First-principles data

Formula	Symmetry	Method	Remark	Result	experiment
NaCuNpTe3	Cmcm, No. 63	HSE06	-	computed smallest valence-to-conduction band separation at the same k-point 1.25 eV	-
TlMnAuS2	Cmme	HSE06	-	computed smallest valence-to-conduction band separation at the same k-point 1.55 eV; bandgap calculated with spin–orbit coupling (SOC) 1.19 eV	-
Al2GeO4(OH)2	C2/c, No. 15	GW (G0W0 from r²SCAN)	-	computed smallest valence-to-conduction band separation at the same k-point 7.82 eV; quasiparticle weight at the valence band maximum 0.80; Z factor at the conduction band edge 0.85; bandgap calculated with spin–orbit coupling (SOC) 7.82 eV; computed spin-orbit-corrected direct band-gap energy 7.82 eV	-
SrMg2Sn2O7	I4/mmm, No. 139	HSE06	-	computed smallest valence-to-conduction band separation at the same k-point 4.28 eV; bandgap calculated with spin–orbit coupling (SOC) 3.39 eV; computed spin-orbit-corrected direct band-gap energy 4.26 eV	-
Ba3ScAl2O8	C2/m, No. 12	HSE06	-	computed smallest valence-to-conduction band separation at the same k-point 2.29 eV	-
Cs10O3Br4	I4/mmm, No. 139	r²SCAN+rVV10	-	computed smallest valence-to-conduction band separation at the same k-point 0.89 eV	-
Bi2Au4O5	Pnna, No. 52	HSE06	-	computed smallest valence-to-conduction band separation at the same k-point 2.00 eV	-
MgVBr4	P2/m	r²SCAN+U+rVV10	-	computed smallest valence-to-conduction band separation at the same k-point 3.31 eV	-
Ba3Dy2O5Cl2	I4/mmm, No. 139	r²SCAN	4f levels left out	computed smallest valence-to-conduction band separation at the same k-point 4.10 eV	-
C12H32CuF2N4O4	P-1, No. 2	HSE06	-	computed smallest valence-to-conduction band separation at the same k-point 4.84 eV	-
Ba3AsP	Cmmm, No. 65	r²SCAN+rVV10	-	computed smallest valence-to-conduction band separation at the same k-point 0.34 eV	-
Sr2B5O9(OH)	P21/c, No. 14	HSE06	-	computed smallest valence-to-conduction band separation at the same k-point 6.62 eV; bandgap calculated with spin–orbit coupling (SOC) 6.60 eV	-
Ba3ZnPu2O9	P-3m1, No. 164	HSE06	-	computed smallest valence-to-conduction band separation at the same k-point 2.96 eV	-
NiSnS	P213	HSE06	-	computed smallest valence-to-conduction band separation at the same k-point 0.32 eV; bandgap calculated with spin–orbit coupling (SOC) 0.10 eV; computed spin-orbit-corrected direct band-gap energy 0.30 eV	-
Bi2SiO5	Cmc21	HSE06	-	computed smallest valence-to-conduction band separation at the same k-point 4.02 eV; bandgap calculated with spin–orbit coupling (SOC) 3.68 eV	-
orthorhombic germanium monosulfide	Pnma, No. 62	HSE06	-	computed smallest valence-to-conduction band separation at the same k-point 1.71 eV; bandgap calculated with spin–orbit coupling (SOC) 1.71 eV	smallest direct gap = 1.7 eV (single crystal, 20 K, photoreflectance), band gap = 1.69 eV (orthorhombic layered, 80 K, optical absorption)